| Compound | Space group | Case | experiment | Functional | Remark | Result |
|---|---|---|---|---|---|---|
| HfSiC2 | R3m | - | - | PET-OMat-S (machine-learned potential) | without LO-TO splitting | top optical phonon 762 cm⁻¹ |
| Sr3GeS4 | R3m, no. 160 | - | - | HSE06 | - | calculated least direct gap 1.93 eV |
| epsilon-InSe | P-6m2, no. 187 | sheet, 3 layers | - | PET-OMAD-S+D3(BJ) (machine-learned potential) | - | cleavage energy 0.52 J/m² |
| zinc-blende CdTe | F-43m | at 1.5 GPa | CdTe (F-43m) at ambient pressure: band gap = 1.45 eV (bulk) | LAK | - | calculated band gap 1.25 eV |
| YbScIr4 | F-43m, no. 216 | - | - | r2SCAN | - | largest atomic moment 0.18 μB; magnetisation 0.04 T; size of the spin polarisation at Fermi level 34 %; lead of parallel spins over the best other order 1 meV per magnetic atom |
| B2 MgAg | Pm-3m, no. 221 | - | a = 3.23 Å (diffraction), density = 6.042 g/cm³ (single crystal, 298 K) | PBEsol | - | lattice constant a 3.281 Å; density 6.215 g/cm³; mean distance to the nearest neighbour 2.841 Å; mean distance from Ag to its 8 nearest neighbours 2.841 Å |
| Ta4Ni2H3 | P-4m2 | - | - | r2SCAN | - | energy of formation -0.17 eV per atom |
| NbSbO4F2 | I212121, no. 24 | temperature: 1200 | - | PET-MAD corrected by r²SCAN | - | mean linear thermal expansion from 300 K to 1200 K in dynamics under a potential corrected by DFT 3.7 10⁻⁶/K; largest less least expansion among the cell's axes, from 300 K to 1200 K, in dynamics under a potential corrected by DFT 14.9 10⁻⁶/K; size of the mean linear thermal expansion from 300 to 1200 K 3.7 10⁻⁶/K |
| CsCl-type NiAl | - | - | volume = 11.96 Å³/atom (diffraction) | PET-OMat-S (machine-learned potential) | - | volume 12.0 Å³ per atom |
| SbSeBr | Pnma, no. 62 | - | - | r²SCAN+rVV10 with independent particles and HSE06's gap, at long wavelengths | - | long-wave birefringence by independent particles 0.390; long-wave refractive index by independent particles 2.99 |
| Zr2BeP2 | P63/mmc, no. 194 | - | - | r2SCAN | - | calculated band gap 0.00 eV |
| LiPbO(OH) | Pmn21, no. 31 | - | - | rev-vdW-DF2 | - | density 6.70 g/cm³ |
| CsRu2P2 | I4/mmm, no. 139 | - | - | r2SCAN | - | energy of formation -0.75 eV per atom |
| BaAg5 | P6/mmm, no. 191 | - | - | r2SCAN | - | least plasma energy over polarisations 3.94 eV; share of sunlight that a flat surface absorbs 27 %; plasmonic quality −ε1/ε2 at 250 nm 0.00; reflectance at 250 nm 31 %; transmittance of daylight through a film 10 nm thick 48 %; contrast of the reflectance between polarisations at 250 nm 6 points |
| Rb2SnTe5 | I4/mcm, no. 140 | - | - | HSE06 | - | calculated least direct gap 1.11 eV; calculated band gap with spin-orbit coupling 1.05 eV |
| BeTe | F-43m | - | band gap = 2.8 eV | PBE | - | calculated band gap 2.03 eV |